crystal	symmetry	system	functional	mean atomic volume [A^3/atom]	observed
Lu4S3O4	Amm2	-	r2SCAN meta-GGA	16	-
rhombohedral Ga3 Gd1 O6	R3	+1.2% uniaxial strain along [0001]	DFT (PBEsol)	11	-
monoclinic Al2 O5 Zn2	P21	-	r2SCAN meta-GGA	10	-
cubic SrTaO3	-	-	r²SCAN+SOC	13	-
monoclinic Cd1 I4 Ti2	C2/m	+1.6% biaxial strain in the (001) plane	DFT (PBEsol)	33	-
orthorhombic tantalum dioxychloride	Cmcm	-	r²SCAN+rVV10	16	-
triclinic C20H12Cl4N2O2	P-1	-	r²SCAN+rVV10	11	volume 12.06 Å³/atom (174 K, diffraction)
tetragonal H1 I2 K1	I4/mcm	+3% biaxial strain in the (001) plane	HSE06 hybrid DFT	38	-
SrBr2	R-3m	-	rev-vdW-DF2	36	SrBr2 (P4/n): volume 32.08 Å³/atom (diffraction)
tetragonal Ge1 Mn1 Sc1	P4/nmm	-	HSE06 hybrid DFT	18	-
hexagonal Ag6 Ba2 Ca1	P6/mmm	-	r2SCAN meta-GGA	28	-
low-pressure magnesium boron nitride	-	-	HSE06 hybrid DFT	12	volume 12.46 Å³/atom (diffraction)
Ti2MnIn	P4/mmm	at 2 GPa	DFT-LDA	15	-
hexagonal Ru1 Sb2 Zr6	P-6	-	r2SCAN meta-GGA	22	-
trigonal H2 O6 P2 Zr1	P-3m1	-	DFT-LDA	12	volume 12.89 Å³/atom (diffraction)
tetragonal Ga9 Mg1 Sc2	P4/mmm	-	r2SCAN meta-GGA	17	-
hexagonal Ca1 Cu2 Ga3	P6/mmm	-	r2SCAN meta-GGA	17	-
hexagonal Ga3 Ni1 Rh2 Ti3	P-62m	-	r2SCAN meta-GGA	14	-
orthorhombic Cl4 Cu2 Rb1 Tl1	I222	-	r²SCAN+rVV10	26	-
La5O4Se2F2	R-3m	-	r2SCAN meta-GGA	20	-
tetragonal Pt4 Ti5 W1	P4/mmm	-	MACE-MPA-0 (machine-learned potential)	16	-
AgCu2I4	P-42m	-	r2SCAN meta-GGA	33	-
tetragonal Ge2 Nb2 Ti1 Y1	P4mm	-	optB86b-vdW	19	-
SrNi2Sn2	Fddd	-	r2SCAN meta-GGA	22	-